Computed values

trigonal Hg2Zn (P-3m1) by GGA-PBEsol -> bulk modulus B0 51 GPa
trigonal RbLi2ScAs2 (P-3m1) by GGA-PBEsol -> bulk modulus B0 36 GPa
monoclinic NdFeGe2 (P21/m) by LDA -> bulk modulus B0 123 GPa
orthorhombic TaVB3 (Cmcm) by r²SCAN -> bulk modulus B0 304 GPa
Mo7Ag (P4/mmm) by EAM (force field) -> bulk modulus B0 220 GPa
monoclinic FeO (ferrous oxide) (C2/c) by r2SCAN+U -> bulk modulus B0 162 GPa [experimental value: FeO (wustite, Fm-3m): bulk modulus 153 GPa (isothermal)]
tetragonal Y5PTe4 (I4/mmm) by r2SCAN+rVV10 -> bulk modulus B0 67 GPa
SrRh2GaGe (P4/nmm) by r²SCAN -> bulk modulus B0 115 GPa
AlB2-type magnesium diboride by rev-vdW-DF2 -> bulk modulus B0 149 GPa [experimental value: bulk modulus 151 GPa (X-ray powder diffraction in diamond anvil cell)]
wolframite-type magnesium tungsten oxide (P2/c) by r²SCAN -> bulk modulus B0 150 GPa [experimental value: bulk modulus 144 GPa (single crystal, high-pressure single-crystal diffraction of Macavei and Schulz)]
In3SbSe2 (I4/mmm) by r²SCAN -> bulk modulus B0 56 GPa
CaSO3 (Ama2) by r²SCAN -> bulk modulus B0 68 GPa
hexagonal BaS (barium sulphide) (P63/mmc) by HSE06 -> bulk modulus B0 43 GPa [experimental value: BaS (Fm-3m): bulk modulus 55.1 GPa (diamond-anvil powder XRD)]
tetragonal NiRh2InB (P4/mmm) by r²SCAN -> bulk modulus B0 205 GPa
triclinic C2H14F2Fe2N2O10S2 (P-1) by r2SCAN+U+rVV10 -> bulk modulus B0 40 GPa
orthorhombic LaSnBi (Cmcm) by r2SCAN+rVV10 -> bulk modulus B0 57 GPa
orthorhombic CuAgIn (Ima2) by r²SCAN -> bulk modulus B0 93 GPa
YB3O6 (Ibam) by r²SCAN -> bulk modulus B0 155 GPa
rhombohedral Sc8AsP3Se4 (R-3m) by r²SCAN -> bulk modulus B0 92 GPa
cubic CoSb3 (cobalt triantimonide) (Im-3) by r2SCAN+D3 -> bulk modulus B0 97 GPa [experimental value: bulk modulus 81 GPa (skutterudite)]
tetragonal Ni5S4 (I-42m) by r²SCAN -> bulk modulus B0 118 GPa
ScIn2 (Cmmm) by r²SCAN -> bulk modulus B0 68 GPa
hexagonal Sr3Ta6Si4O26 (P-62m) by r²SCAN -> bulk modulus B0 95 GPa
tetragonal NbVO5 (P4/nmm) by GGA-PBEsol -> bulk modulus B0 95 GPa